DFT results

| Compound | Space group | Case | Theory | Remark | Result | experiment |
|---|---|---|---|---|---|---|
| Pd₄₀CoMg₈Sb₇ | #139 | - | DFT (r2SCAN) | - | volume 16.7 Å³ per atom | - |
| WV₂Br₁₂ | #12 | - | hybrid DFT (HSE06) | - | sizes of the largest moments within atomic spheres (V) 1.83 μB | - |
| NaH₅P₂O₈ | #14 | - | DFT (r2SCAN) | - | elastic constant (C46) 0.6 GPa | - |
| CePuVN4 | P-1 | - | DFT (r2SCAN) | - | net moment 0.69 μB per atom | - |
| ZnLa₄Si₃ | #25 | - | DFT (r2SCAN) | - | bulk modulus 62 GPa | - |
| rutile MgF2 | P42/mnm | - | DFT (r2SCAN) | - | band gap's slope at 300 K -1.26 meV/K; band gap's zero point shift -892 meV; band gap's shift at 300 K -1071 meV; band gap's change from 0 to 300 K -179 meV; mean electronic permittivity 2.00 | electronic permittivity 1.91 (rutile) |
| Zn₄Cu₂La | #139 | - | DFT (r2SCAN) | - | colour CIELAB (L*) 82; colour CIELAB (a*) 0.00; colour CIELAB (b*) -5; colour CIELAB (C*) 5 | - |
| C₈H₁₅N₅O₈ | #2 | - | r2SCAN+rVV10 | - | energy of formation -0.64 eV per atom | - |
| VPt₂Ge | #51 | - | DFT (r2SCAN) | - | nearest neighbours (Pt–Ge) 2.51 Å; nearest neighbours (V–Ge) 2.63 Å | - |
| Ca₂BaP₂ | #164 | - | DFT (r2SCAN) | - | density 3.01 g/cm³; energy above competing phases -39 meV/atom; cohesive energy 3.96 eV/atom | - |
| MoRuAu₂O₆ | #143 | - | DFT (r2SCAN) | the magnetic order is undecided | net moment 0.08 μB per atom | - |
| FeAt₂ | #72 | - | r2SCAN+rVV10 | - | energy above hull 0.0 meV/atom; density 6.91 g/cm³; formation energy with spin-orbit coupling -0.023 eV/atom | - |
| BiO₂ | #15 | - | DFT (r2SCAN) | - | mean static permittivity 26.1; mean polar phonon 50 meV; mean phonon 37 meV | - |
| PtCo₃Sc₂ | #166 | zinc substituting for cobalt (ZnCo), 8.33% Zn doping | DFT (PBEsol) | - | density of states within about 0.4 eV of the Fermi level 0.998 states/eV per atom; spin polarisation near the Fermi level -30.98 %; net spin moment of the cell 8.866 μB; largest spin moment on one atom 1.093 μB | - |
| Al₄Ni₂IrRu | #166 | platinum substituting for iridium (PtIr), site fraction 1/4 | r2SCAN+SOC | - | substitution energy -0.03 eV | - |
| Ga₂Rh₅Y₃ | #127 | - | DFT (r2SCAN) | - | mean Bader charge (Y) 1.69 e; mean Bader charge (Rh) -1.11 e; mean Bader charge (Ga) 0.25 e | - |
| HfCs₂IBr₅ | #107 | - | r2SCAN shifted to the HSE06 gap+SOC | - | refractive index at long wavelengths 1.91; electronic permittivity 3.65; refractive index at 589 nm 1.98; birefringence at long wavelengths 0.030; birefringence at 589 nm 0.042; Abbe number 18 | - |
| melt-quenched amorphous SiN₀.₂₉₉ (ρ = 2.402 g/cm³) | - | - | r2SCAN+rVV10 | a learned potential made the glass | harmonic heat capacity (500 K) 0.874 J/(g K); harmonic heat capacity (600 K) 0.909 J/(g K) | - |
| SnInCuS₄ | #74 | - | DFT (r2SCAN) | - | shear modulus 35.5 GPa; Young's modulus 92.5 GPa; Poisson ratio 0.30; density 4.85 g/cm³; hydrostatic bulk modulus 78.5 GPa; universal anisotropy index 0.81 | SnInCuS4 (cubic, Fd-3m): density 4.906 g/cm³ (calculated from X-ray cell) |
| CuPd₂Mg₃ | #65 | - | DFT (r2SCAN) | - | absorption of a small sphere in water (400 to 700 nm) 28 μm²/μm³; absorption of a small sphere in water (700 to 1350 nm) 1.4 μm²/μm³ | - |
| ZrGeO4 | I41/a | - | DFT (r2SCAN) | - | volume 10.5 Å³ per atom | volume 10.41 Å³/atom (diffraction) |
| ZnBa₂TeO₆ | #225 | - | a learned potential, quasi-harmonic to first order, on a structure that the potential relaxed and DFT didn't | - | thermal expansion along c at 300 K by a learned potential 11.1 10⁻⁶/K | - |
| BeV₂Ta₃Si₃ | #62 | dilute Cu dopant | DFT (r2SCAN) | - | change of volume by one atom of Cu 4.2 Å³ | - |
| rhombohedral Sb₂Te₃ | - | p-type transport | HSE06+SOC | - | Seebeck coefficient at 300 K (doping 1e+19 per cm³) 158 μV/K; Seebeck coefficient at 300 K (doping 1e+20 per cm³) 110 μV/K; Seebeck coefficient at 300 K (doping 1e+21 per cm³) 25 μV/K | - |
| Ho4GaSbS9 | Aea2 | - | DFT (r2SCAN) | - | electron density of states mass 3.4 m_e; effective density of conduction states at 300 K 1.5e+20 per cm³; distance to the next conduction band 0.00 eV; hole mass 2.3 m_e; hole density of states mass 4.8 m_e; effective density of valence states at 300 K 2.6e+20 per cm³ | - |
| Zr4GeC2 | Cmcm | - | DFT (r2SCAN) | - | net moment 0.00 μB per atom | - |
| Al₂Sr₃P₄ | #58 | - | r2SCAN+rVV10 shifted to the HSE06 gap | - | refractive index at 589 nm (along a) 3.03; refractive index at 589 nm (along b) 3.03; refractive index at 589 nm (along c) 3.04 | - |
| InHoTe₂ | #166 | - | r2SCAN+rVV10 | - | electrons per atom (filled shells, Ho 5d) 1.9; electrons per atom (filled shells, In 5s) 1.9; band centre from the Fermi level (filled shells, In 5s) -4.49 eV; electrons per atom (filled shells, In 5p) 1.1; electrons per atom (filled shells, Te 5s) 1.7; band centre from the Fermi level (filled shells, Te 5s) -12.10 eV | - |
| Bi₂CuZr₆ | #189 | - | PBEsol+SOC | - | superconducting gap 0.022 meV; London penetration depth 85 nm; coherence length 1800 nm; Sommerfeld coefficient with phonon enhancement 26 mJ/(K² mol of formula units); states of both spins at Fermi level 0.88 per eV per atom; plasma energy 2.7 eV | - |
| K3AlAs2 | P-1 | Ge on As's site, site 2i at 0.3 0.66 0.81, in the growth that favours it most | r2SCAN+rVV10 with HSE06 band edges | further charges may be stable | formation energy with Fermi level in mid gap 0.70 eV | - |
| PtCoMn₂ | #123 | - | DFT (PBEsol) | - | volume 11.6 Å³ per atom | - |
| SnBi₂Se₄ | #166 | - | HSE06+SOC | - | undoped Seebeck coefficient (a, 300 K) -143 μV/K; undoped Seebeck coefficient (a, 600 K) -55 μV/K; undoped Seebeck coefficient (a, 900 K) -32 μV/K; undoped Seebeck coefficient (c, 300 K) 227 μV/K; undoped Seebeck coefficient (c, 600 K) 269 μV/K; undoped Seebeck coefficient (c, 900 K) 300 μV/K | - |